Calculated properties

* LaHf2F11 [Ibam, No. 72]: r2SCAN meta-GGA shear modulus 45.5 GPa, Young's modulus 116 GPa, Poisson ratio 0.28, density 5.37 g/cm³, hydrostatic bulk modulus 82.7 GPa, universal anisotropy index 0.63
* LiCo5Al6 [P-3m1, No. 164]: r2SCAN meta-GGA shear modulus 124 GPa, Young's modulus 298 GPa
* CoPt4 [R-3m, No. 166]: r2SCAN meta-GGA shear modulus 76.5 GPa, Young's modulus 209 GPa, Poisson ratio 0.36, density 19.1 g/cm³, hydrostatic bulk modulus 252 GPa, universal anisotropy index 1.6
* K3La2Cd4As3Se4 [P-3m1, No. 164]: r2SCAN meta-GGA shear modulus 21 GPa, Young's modulus 54 GPa
* CuMnFeTe4 [P4122]: r2SCAN meta-GGA shear modulus 18.7 GPa, Young's modulus 50.4 GPa, Poisson ratio 0.35, density 6.51 g/cm³, hydrostatic bulk modulus 56.2 GPa, universal anisotropy index 0.07
* B20-type manganese monogermanide: r2SCAN meta-GGA shear modulus 57.4 GPa, Young's modulus 138 GPa, Poisson ratio 0.20, density 7.40 g/cm³, hydrostatic bulk modulus 78.0 GPa, universal anisotropy index 0.02; vs experiment: bulk modulus = 106 GPa (cubic B20, powder, neutron diffraction under pressure)
* PtAu2Sn2Ge2 [C2/m, No. 12]: r2SCAN meta-GGA shear modulus 30.9 GPa, Young's modulus 83.6 GPa, Poisson ratio 0.35, density 11.1 g/cm³, hydrostatic bulk modulus 92.5 GPa, universal anisotropy index 1.8
* C7H16F3NO3S [P-1]: r2SCAN+rVV10 shear modulus 4.7 GPa, Young's modulus 12.1 GPa, Poisson ratio 0.30, density 1.46 g/cm³, hydrostatic bulk modulus 10.0 GPa, universal anisotropy index 2.9
* gallium tantalate [I4_1md, No. 109]: r2SCAN meta-GGA shear modulus 109 GPa, Young's modulus 283 GPa, Poisson ratio 0.30, density 8.03 g/cm³, hydrostatic bulk modulus 231 GPa, universal anisotropy index 0.99
* BaAsSe2F [P-1, No. 2]: r2SCAN+rVV10 shear modulus 13.8 GPa, Young's modulus 34.9 GPa, Poisson ratio 0.26, density 4.98 g/cm³, hydrostatic bulk modulus 22.5 GPa, universal anisotropy index 1.3
* CdGa4As4S [R3m, No. 160]: r2SCAN meta-GGA shear modulus 39.7 GPa, Young's modulus 100 GPa, Poisson ratio 0.26, density 5.17 g/cm³, hydrostatic bulk modulus 69.6 GPa, universal anisotropy index 0.55
* Zr3RhPt2In2Al [Amm2, No. 38]: r2SCAN meta-GGA shear modulus 61.5 GPa, Young's modulus 162 GPa, Poisson ratio 0.32, density 10.1 g/cm³, hydrostatic bulk modulus 146 GPa, universal anisotropy index 0.80
* Cu2SnTe2Se [Imm2]: r2SCAN+rVV10 shear modulus 23 GPa, Young's modulus 60 GPa
* NZP-type CaHf4(PO4)6: r2SCAN meta-GGA shear modulus 48.0 GPa, Young's modulus 122 GPa, Poisson ratio 0.27, density 4.35 g/cm³, hydrostatic bulk modulus 90.3 GPa, universal anisotropy index 0.80
* akdalaite (Al5O7(OH)): r2SCAN meta-GGA shear modulus 124 GPa, Young's modulus 312 GPa
* Nb3Mn5Co3Al [P3m1, No. 156]: r2SCAN meta-GGA shear modulus 91.9 GPa, Young's modulus 227 GPa, Poisson ratio 0.23, density 7.91 g/cm³, hydrostatic bulk modulus 142 GPa, universal anisotropy index 0.16
* SnSiS3 [P2_1/c, No. 14]: r2SCAN+rVV10 shear modulus 14.4 GPa, Young's modulus 34.9 GPa, Poisson ratio 0.21, density 3.34 g/cm³, hydrostatic bulk modulus 17.3 GPa, universal anisotropy index 2.9
* Nb3MnB7 [Cmcm, No. 63]: r2SCAN meta-GGA shear modulus 208 GPa, Young's modulus 500 GPa, Poisson ratio 0.20, density 6.77 g/cm³, hydrostatic bulk modulus 278 GPa, universal anisotropy index 0.01
* rubidium metatitanate [Cmce, No. 64]: r2SCAN meta-GGA shear modulus 16.7 GPa, Young's modulus 43.1 GPa, Poisson ratio 0.29, density 3.71 g/cm³, hydrostatic bulk modulus 34.4 GPa, universal anisotropy index 0.91
* GdFe4Al8 [I4/mmm, No. 139]: r2SCAN meta-GGA shear modulus 89 GPa, Young's modulus 214 GPa
* TiTa15Pt16Ga16 [I-43m, No. 217]: r2SCAN meta-GGA shear modulus 67 GPa, Young's modulus 179 GPa
* MgAg5 [P-62m, No. 189]: r2SCAN meta-GGA shear modulus 29.0 GPa, Young's modulus 78.7 GPa, Poisson ratio 0.36, density 8.96 g/cm³, hydrostatic bulk modulus 92.8 GPa, universal anisotropy index 0.42
* LaAg4In8 [I4/mmm, No. 139]: r2SCAN meta-GGA shear modulus 18.3 GPa, Young's modulus 50.0 GPa, Poisson ratio 0.37, density 8.36 g/cm³, hydrostatic bulk modulus 64.0 GPa, universal anisotropy index 0.17
* LiSm3SiTe3S4 [P6_3, No. 173]: r2SCAN meta-GGA shear modulus 30 GPa, Young's modulus 77 GPa
* Fe5Pd6Pt [Immm, No. 71]: r2SCAN meta-GGA shear modulus 68.7 GPa, Young's modulus 183 GPa, Poisson ratio 0.33, density 11 g/cm³, hydrostatic bulk modulus 185 GPa, universal anisotropy index 1.0
* HfZrW4 [F-43m, No. 216]: r2SCAN meta-GGA shear modulus 97.1 GPa, Young's modulus 255 GPa, Poisson ratio 0.31, density 15.2 g/cm³, hydrostatic bulk modulus 227 GPa, universal anisotropy index 0.07
* TaW2Mo5 [I4/mmm, No. 139]: r2SCAN meta-GGA shear modulus 130 GPa, Young's modulus 336 GPa, Poisson ratio 0.30, density 13.4 g/cm³, hydrostatic bulk modulus 277 GPa, universal anisotropy index 0.18
* Rb2Bi(IO3)5 [Aem2, No. 39]: r2SCAN meta-GGA shear modulus 15.2 GPa, Young's modulus 38.8 GPa, Poisson ratio 0.27, density 5.17 g/cm³, hydrostatic bulk modulus 27.6 GPa, universal anisotropy index 1.5
* La2CoGa2 [P-1, No. 2]: r2SCAN meta-GGA shear modulus 25.1 GPa, Young's modulus 65.0 GPa, Poisson ratio 0.30, density 6.68 g/cm³, hydrostatic bulk modulus 51.3 GPa, universal anisotropy index 0.82
* Hf2V3Ru [R-3m, No. 166]: r2SCAN meta-GGA shear modulus 59.8 GPa, Young's modulus 162 GPa, Poisson ratio 0.36, density 10.5 g/cm³, hydrostatic bulk modulus 186 GPa, universal anisotropy index 0.07
* Rb3V2Br9 [P63/mmc]: r2SCAN+U+rVV10 shear modulus 6.5 GPa, Young's modulus 17.3 GPa, Poisson ratio 0.33, density 4.15 g/cm³, hydrostatic bulk modulus 17.4 GPa, universal anisotropy index 2.6
* KCdGeAs2 [P-1, No. 2]: r2SCAN+rVV10 shear modulus 18 GPa, Young's modulus 46 GPa